First-principles data

TaMnGe (P-62m)
functional: r2SCAN
density of states at the Fermi energy including spin-orbit interaction: 0.42 per eV per atom

LiYS2 (lithium yttrium sulfide) (P-3m1)
functional: SevenNet-0 (machine-learned potential)
enthalpy of formation: -1.81 eV per atom

MoPAs (Cmc2_1)
functional: PET-MAD-S 1.6 (machine-learned potential)
volume per atom: 16.0 A^3/atom

Gd4Al4O11 (gadolinium aluminum oxide) (Pm), at 300 K
functional: r2SCAN
grain-interior phonon thermal conductivity parallel to a at 100 nm grain size: 4.6 W/mK
lattice thermal conductivity along the b axis within a single 100 nm grain: 4.2 W/mK
lattice thermal conductivity κ_L of an individual 100 nm crystallite along the c axis: 4.2 W/mK

V-Rh compound V3Rh (Immm)
functional: r2SCAN
unscreened Drude ħω_p: 3.99 eV
lowest unscreened intraband plasma energy over electric-field directions: 3.52 eV
ħω of the lowest plasmon: 10.51 eV
quasi-static Q_LSPR (−ε_1/ε_2) at 633 nm: 0.28
absorptance averaged over the solar spectrum in the opaque limit: 33 %
luminous transmittance of a 10 nm thick film: 16 %

LaZr2NbO8 (lanthanum zirconium niobium oxide) (I-4)
functional: LDA
remark: doubtful: it includes the strain energy of another functional's geometry
enthalpy of formation: -3.58 eV per atom

Sr3Au2Zn3 (Cmcm)
functional: r2SCAN
reflectance (λ = 450 nm): 56 %
reflectance (λ = 550 nm): 64 %
reflectance (λ = 633 nm): 71 %
reflectance (λ = 650 nm): 72 %

In3Ga (Pm-3m)
functional: r2SCAN
mass per unit volume: 7.063 g/cm³
average nearest-neighbor distance: 3.253 Å
a-axis lattice constant: 4.601 Å
mean bond length between the In site and its 12 nearest neighbours: 3.253 Å

HoFeC2 (holmium iron carbide) (Amm2), V_Ho^×, Ho-rich
functional: r2SCAN
unrelaxed formation energy E_f: 4.86 eV
change in the non-4f part of the net moment: 0.0 μ_B

Mo2ZrSnS8 (molybdenum zirconium tin sulfide) (P2/m)
functional: r²SCAN+rVV10
volume per atom: 20.6 A^3/atom

SrTi2Ir2 (I4/mmm)
functional: r2SCAN
enthalpy of formation: -0.73 eV per atom

Cs4Ti3SiB4O16 (I-42m), (103) surface
functional: r2SCAN
remark: may be polar
surface energy σ: 0.92 J/m^2

AuCu3-type LuGa3
functional: PBEsol
net magnetization: 0.00 Bohr magnetons per atom

Bi/CdSe(0001) contact
functional: r²SCAN with HSE06 band edges
remark: this method failed a lab check: a barrier's change between two contacts on one III–V crystal; this method failed a lab check: a barrier's change between two nitrides or other such compounds on Si or Ge
n-type Schottky barrier: 0.113 eV
p-type Schottky barrier: 1.30 eV

W-Pt-Cu compound WPt2Cu (P4/mmm), -0.75% biaxial strain in the (100) plane
functional: HSE06
N(E) within ~0.2 eV of E_F: 0.286 states/eV per atom
⟨v_F⟩: 7.697 10⁵ m/s
E_strain: 2.482 meV/atom
mean biaxial stress (tension positive): -3.684 GPa

Pb2B5O9Br (Pnn2)
functional: r2SCAN
volume per atom: 12.8 A^3/atom
lab value: volume 12.67 Å³/atom (diffraction)

Mg4RhSn2 (Cmmm)
functional: r2SCAN
reflectance trough wavelength: 450 nm
reflectivity at the dip: 50 %

Mg2FeTaO6 (magnesium iron tantalum oxide) (R3), at 600 K
functional: r²SCAN+U
median mean free path (MFP) of heat-conducting phonons: 28 nm
κ-weighted median phonon speed: 3.8 km s⁻¹
median heat-carrier lifetime: 6.6 ps

Ti-Co-Rh compound Ti6Co5Rh (Immm)
functional: r2SCAN
magnetization: 0.38 T
Fermi-level spin polarization: 65 %

stibnite antimony sulfide (Pnma), Te_Sb, site 4c at 0.03 0.25 0.17
functional: r²SCAN+rVV10 with HSE06 band edges
ZPL energy for electron capture by the 0 charge state: 0.93 eV
Franck–Condon relaxation energy on electron trapping by the 0 charge state: 0.51 eV
⟨ħω⟩ (e⁻ capture, initial q = 0): 21 meV
Huang–Rhys factor (lower bound) for electron capture in the 0 charge state: 24.8
classical electron capture barrier for charge state 0: 0.09 eV
PL peak position for radiative electron capture by the 0 charge state: 0.42 eV

Al4SnSe7 (aluminum tin selenide) (Pc), In_Sn, in the growth that favours it most
functional: r²SCAN+rVV10 with HSE06 band edges
E_form (E_F at midgap): 0.37 eV

Zn-Al compound ZnAl3 (R-3m)
functional: r2SCAN
reflectance (λ = 450 nm): 89 %
reflectance (λ = 550 nm): 88 %
reflectance (λ = 633 nm): 85 %
reflectance (λ = 650 nm): 84 %

Gd-Au compound GdAu (Pm-3m)
functional: r2SCAN
density of states at the Fermi energy: 0.53 per eV per atom

Ho2ZnS4 (holmium zinc sulfide) (Pnma)
functional: r2SCAN
remark: 4f levels left out
ΔE_hull: 16 meV/atom
mass per unit volume: 5.26 g/cm³

Co2Mn10S7 (cobalt manganese sulfide) (P-4m2), gap: HSE06, wavelength: 193, period: 100, width: 30, height: 150
functional: Meep, on r²SCAN
wire-grid PER at 193 nm: 30.6 dB
WGP transmittance at 193 nm: 28 %

Cs3PaCl8 (I-42m)
functional: r²SCAN+rVV10
theoretical smallest direct gap: 2.02 eV
theoretical fundamental gap including spin–orbit effects: 1.79 eV

V-Fe-Al compound VFe3Al2 (Cmmm)
functional: r2SCAN
ρλ along the worst axis: 55.4 ×10⁻¹⁶ Ω m²

Cs2BaMnBr6 (cesium barium manganese bromide) (P-3m1)
functional: r2SCAN
net magnetization: 0.50 Bohr magnetons per atom

HfNbC (hafnium niobium carbide) (Pmn2_1)
functional: r2SCAN
absorption cross section per particle volume (C_abs/V) for a small sphere immersed in water, 400 to 700 nm: 13 μm²/μm³
absorption cross section per particle volume (C_abs/V) for a small sphere immersed in water, 700 to 1350 nm: 6.1 μm²/μm³

H-phase Ti2AlC, at 600 K
functional: r2SCAN
remark: metallic, and in good metals electrons carry most of the heat; by r2SCAN, their part is 65 W/(m K) at 300 K; the lattice part leaves out scattering by electrons, so may be too high
a-axis phonon thermal conductivity κ_ph: 15 W/mK
lattice thermal conductivity κ_l in the b direction: 15 W/mK
κ_L along c: 8.5 W/mK

Dion–Jacobson layered perovskite CsBa2Ta3O10, V_Ta
functional: HSE06
E(1-/2-) - E_VBM: 1.46 eV
E_CBM - E(1-/2-): 1.92 eV
E(2-/5-) - E_VBM: 1.47 eV
E_CBM - E(2-/5-): 1.91 eV

orthorhombic germanium(IV) sulfide(100) (Fdd2), half a layer of Ge termination above S, from the bulk band edges
functional: HSE06
E_vac − E_CBM: 3.74 eV